First-principles data

Compound	Space group	System	Functional	Volume [Å³/atom]	experiment
L10 RhMn	P4/mmm	-	DFT-LDA	12.0	volume = 13.75 Å³/atom (diffraction)
Cu2NiZrO4	P2/m	-	r2SCAN meta-GGA	12.3	-
CsZr6CI14	Cmce	-	r2SCAN+rVV10	33.6	-
CaLa31	Pm-3m	-	r2SCAN meta-GGA	38.5	-
Pt3CuAl2	P3m1	biaxially strained by +2.4% in the (0001) plane	WC	15.1	-
Cu2ZnSiS4 (copper zinc silicon sulfide)	Pmn21	-	HSE06 hybrid DFT	18.3	volume = 18.26 Å³/atom (296 K, diffraction)
ordered Ba0.5Sr0.5Te	R-3m	-	r2SCAN meta-GGA	40.8	-
Pt7Ni	Fm-3m	-	rMS-RPBEl	14.5	-
ZnSnS	P3	-	r2SCAN+rVV10	24.3	-
FeCr2V3(PO4)6	P1	-	r2SCAN+U	11.7	-
Rb2Er2PaTe6	C2/m	-	r2SCAN+rVV10	39.4	-
RhPdBi6	C2/m	-	r2SCAN+rVV10	28.9	-
Sc2PdAg	Immm	-	r2SCAN+D3(BJ)-ATM	18.6	-
HfCuSn2	P4/nmm	-	r2SCAN meta-GGA	19.7	-
RaSr2PdO5	Immm	+0.8% axial strain in the [010] direction	r2SCAN meta-GGA	15.7	-
NaBaRhH6	F-43m	-	r2SCAN meta-GGA	13.1	-